Calculated properties

Calculations on NaYO2 (space group C2/c) with DFT-r2SCAN yield a hole mass (along b) of 3.5 m_e, a hole mass (at 13° from c) of 4.2 m_e and a hole mass (at 13° from the normal to the bc plane) of 6.0 m_e.
Calculations on LiCdPS4 (space group I-4) with r²SCAN shifted to the HSE06 gap yield a refractive index at long wavelengths of 2.12, an electronic permittivity of 4.49, a refractive index at 589 nm of 2.19, a birefringence at long wavelengths of 0.070, a birefringence at 589 nm of 0.072 and a Abbe number of 21.
With DFT-r2SCAN, we obtain for Hf3Nb2Ga3 (space group P63/mcm) a volume of 18.4 Å³/atom. Measurements on it find a volume of 18.30 Å³/atom (diffraction).
With r²SCAN, with independent particles, we obtain for Nb4Cr2Si5 (space group Ibam) a film's extinction coefficient k at 365 nm of 2.57 and a film's refractive index n at 365 nm of 3.15.
Calculations on a (010)-oriented ZrAu3 surface (space group Pmmn) (terminated by a half layer of ZrAu over 2 Au) with DFT-r2SCAN yield a surface energy of 1.40 J/m2.
Calculations on TiCu5 (space group Cmmm) with DFT-r2SCAN yield a lowest optical phonon at the zone centre (negative if imaginary) of 143.2 cm⁻¹.
Calculations on Na3ThBr7 (space group Cm) with r²SCAN+rVV10 yield a field gradient Vzz (Th) of 4.70 ×10²¹ V/m², a field gradient's asymmetry (Th) of 0.13, a quadrupole coupling size (Th) of 353 MHz and a highest NQR line (Th) of 106 MHz.
Calculations on bismuth replacing sulfur (next to 2 Cu and 2 Ge) in Cu2GeS3 (space group Imm2) (1 in 15) with DFT-r2SCAN yield a lattice constant a of 3.788 Å, a lattice constant b of 11.16 Å, a lattice constant c of 5.359 Å, a mean distance from the doped site to its 4 nearest neighbours of 2.650 Å and a change in volume per atom of 3.192 %.
Calculations on Cu (space group Im-3m) with DFT-r2SCAN yield a volume of 11.5 Å³/atom. Experiment gives Cu (Fm-3m) a volume of 11.83 Å³/atom (diffraction).
Calculations on YAlSe3 (space group Cm) with r²SCAN + spin-orbit coupling yield a valence spin splitting of 0.00 meV, a valence spin splitting coefficient α of 0.09 eV Å and a conduction spin splitting of 0.00 meV.
With r²SCAN+rVV10, we obtain for melt-quenched amorphous (Ta2O5)0.439(GeO2)0.561 (remark: a learned potential made the glass) a harmonic heat capacity (500 K) of 0.408 J/(g K) and a harmonic heat capacity (600 K) of 0.424 J/(g K).
Calculations on Sc4Ir2Al (space group R-3m) with DFT-r2SCAN yield a reflectance (450 nm) of 38 %, a reflectance (550 nm) of 44 %, a reflectance (633 nm) of 42 % and a reflectance (650 nm) of 43 %.